First-principles data

formula  symmetry  case  theory  volume [Å³ per atom]  lab value
Al3GaNAs3  R3m, rhombohedral  -  r2SCAN  19.8  -
CeCsSiS4  Pnma, orthorhombic  -  r2SCAN+rVV10  27.4  -
Sb2O3  P63mc, hexagonal  at 4 GPa  HSE06  13.2  Sb2O3 (Fd-3m) at ambient pressure: volume = 17.34 Å³/atom (diffraction)
BaCaAs2  P-6m2  +2% uniaxial strain along [1-100]  SG4  30.6  -
Mo2NbC2N  Amm2, orthorhombic  -  HISS  10.2  -
RbCs3Te2  P-4m2, tetragonal  -  r2SCAN  58.3  -
MoLi2Te4  I-42m, tetragonal  at 4 GPa  rev-vdW-DF2  26.6  -
MoTiHf4  Amm2, orthorhombic  at 2 GPa  PBEsol  19.3  -
CuxAg1−xGaSe2 (x = 0.25)  I-42d, tetragonal  chemically disordered alloy  r2SCAN  24.1  -
C24H20FeN10O2  P-1, triclinic  -  r2SCAN+rVV10  10.2  -
ZnNi3La2Sb4  P-4m2, tetragonal  -  PET-OMat-S (machine-learned potential)  21.2  -
CoNa4TeO6  P2/c, monoclinic  -  r2SCAN+U  11.6  volume = 11.65 Å³/atom (293 K, diffraction)
Pb3CdSe4  P4/mmm  -1% biaxial strain in the (100) plane  r2SCAN  27.7  -
Cu3Co4  I4/mmm, tetragonal  -1% uniaxial deformation along [100]  MACE-MPA-0 (machine-learned potential)  11.3  -
CdNaRbSe2  I-4m2, tetragonal  -  r2SCAN  29.4  -
Bi2Te3  C2/m  -  rVV10  35.8  Bi2Te3 (R-3m): volume = 33.95 Å³/atom (diffraction)
Ge3MoO8  C2/m  -  r2SCAN  9.8  -
SnK4Se4  Pnma, orthorhombic  -  r2SCAN+rVV10  34.0  -
β-quartz GeO2  -  -  r2SCAN  16.3  GeO2 (P42/mnm): volume = 9.22 Å³/atom (diffraction)
Sn2Cu  Fm-3m, cubic  -  HSE06  22.5  -
InZnScY  F-43m, cubic  -  PBEsol  21.9  -
Ga2Rh4Mn3Zr  R-3m, rhombohedral  -  r2SCAN  14.6  -
CuAg2TeS4  I-4, tetragonal  -  r2SCAN  22.9  -
Ta2Sc2C3  C2/m, monoclinic  -  r2SCAN  13.5  -